First-principles data

compound  space group  experimental value  method  volume [Å^3/atom]
zinc-blende boron phosphide  F-43m, cubic  volume 11.77 Å³/atom (diffraction)  BLYP  12.5
orthorhombic Ag2Cl9Cs3Pb2  Cmce, orthorhombic  -  r2SCAN  33.1
tetragonal MoO5P  P4/n, tetragonal  MoO5P (Cc): volume 12.23 Å³/atom (300 K, diffraction)  r2SCAN  11.8
BeSiSe3  I-42d  -  r2SCAN+rVV10  21.2
rhombohedral BiS3Sc  R3c, rhombohedral  -  r2SCAN  24.0
cubic H3PdRb  Pm-3m, cubic  -  r2SCAN  11.7
cubic CaNi4Th  F-43m, cubic  -  r2SCAN  15.4
trigonal OZr2  P-3m1, trigonal  -  PBEsol  15.7
rock-salt potassium hydride  -  volume 23.15 Å³/atom (diffraction)  PBEsol  21.7
rhombohedral Al4N3P  R3m, rhombohedral  -  r2SCAN  12.4
rock-salt magnesium sulphide  Fm-3m, cubic  volume 17.61 Å³/atom (diffraction)  PBEsol  17.4
rhombohedral PdPtRh2  R3m, rhombohedral  -  r2SCAN  14.4
orthorhombic ordered Cs2BeTe0.5S1.5  Pmc2_1, orthorhombic  -  HSEsol  31.2
cubic lutetium dihydride  -  volume 10.62 Å³/atom (diffraction)  MACE-MPA-0 (machine-learned potential)  10.5
monoclinic LuO11Sr2Ta3  P2_1/m, monoclinic  -  HSE06  12.7
tetragonal Ge2Mn  I4/mcm, tetragonal  -  PBE  14.8